First-principles data

Task: estimate the rev-vdW-DF2 result for HfZr3S3Se5 [Cm] (pressurized to 8 GPa).
Answer: calculated band gap Eg 0.00 eV

Task: estimate the DFT (r2SCAN) result for BaCu5Si2 [Immm].
Answer: calculated band gap Eg 0.00 eV

Task: estimate the DD-RSH-CAM with spin-orbit coupling result for MgInAlS4 [I-4].
Answer: calculated band gap Eg 4.45 eV

Measurements on RbYS2 (R-3m) find a band gap of 4.04 eV (doped, band edge in photoluminescence excitation).
Task: estimate the hybrid DFT (HSE06) result for RbYS2 [R-3m].
Answer: calculated band gap Eg 3.30 eV

Task: estimate the WC result for Ni5Ru3Si12 [C222].
Answer: calculated band gap Eg 0.00 eV

Q: What does hybrid DFT (HSE06) give for MgGaTe3 [P2_1/m]?
A: The calculated band gap Eg is 0.00 eV.

Task: estimate the hybrid DFT (HSE06) result for half-Heusler ZrNiGe [F-43m].
Answer: calculated band gap Eg 0.82 eV

Task: estimate the r²SCAN+rVV10 result for Pb4O2(SO4)(OH)2 [P-1].
Answer: calculated band gap Eg 3.05 eV

Task: estimate the hybrid DFT (HSE06) result for RhSb2 [P2_1/c].
Answer: calculated band gap Eg 0.12 eV

Measurements on TlGaTe2 (I4/mcm) find a band gap of 0.84 eV (thermal gap from electrical transport).
Task: estimate the hybrid DFT (HSE06) result for TlGaTe2 [I4/mcm].
Answer: calculated band gap Eg 0.90 eV

In experiments on unstrained Zn3P2 (tetragonal, P42/nmc), the band gap is 1.5 eV (direct).
Q: What does DFT (r2SCAN) give for α-Zn3P2 (-2% (001) biaxial strain)?
A: The calculated band gap Eg is 0.60 eV.

Q: What does DFT (r2SCAN) give for RuIrO4 [Cmmm]?
A: The calculated band gap Eg is 0.00 eV.

Q: What does DFT (r2SCAN) give for Cs2YbCl4 [I4/mmm] (pressurized to 1.5 GPa)?
A: The calculated band gap Eg is 0.92 eV.

Q: What does hybrid DFT (HSE06) give for Sc2(CN2)3 [R-3c]?
A: The calculated band gap Eg is 4.67 eV.

Q: What does hybrid DFT (HSE06) give for CsP15 [P-1]?
A: The calculated band gap Eg is 2.01 eV.

In the lab, MgO (phase not stated) shows a band gap of 7.8 eV (bulk value, approximate).
Q: What does DD-RSH-CAM give for MgO [Pm-3m]?
A: The calculated band gap Eg is 5.73 eV.

Task: estimate the hybrid DFT (HSE06) result for Tl2CaThSe4 [P2/m].
Answer: calculated band gap Eg 1.85 eV

Q: What does hybrid DFT (HSE06) give for Na2SrGeBr6 [R3] (using the Na2SrSnBr6 cell parameters)?
A: The calculated band gap Eg is 4.48 eV.

Q: What does DFT (r2SCAN) give for Co2Pd11In3S2 [I4/mmm]?
A: The calculated band gap Eg is 0.00 eV.

Task: estimate the rev-vdW-DF2 result for Mg4Sn3S7 [Imm2].
Answer: calculated band gap Eg 0.30 eV

Task: estimate the hybrid DFT (HSE06) result for BaCa4Se5 [C2/m].
Answer: calculated band gap Eg 2.85 eV

Q: What does DFT (r2SCAN) give for a (101) film of Ag6Al (about 9 Å thick ({771} on the underlying cubic axes))?
A: The calculated band gap Eg is 0.00 eV.

When unstrained SiC (6H, P63mc) is measured, the band gap is 3.03 eV.
Task: estimate the HLE17 result for SiC [P3m1] (uniaxial [11-20] strain of -1.5%).
Answer: calculated band gap Eg 2.48 eV

Q: What does hybrid DFT (HSE06) give for Y3PO3 [C2/m]?
A: The calculated band gap Eg is 2.10 eV.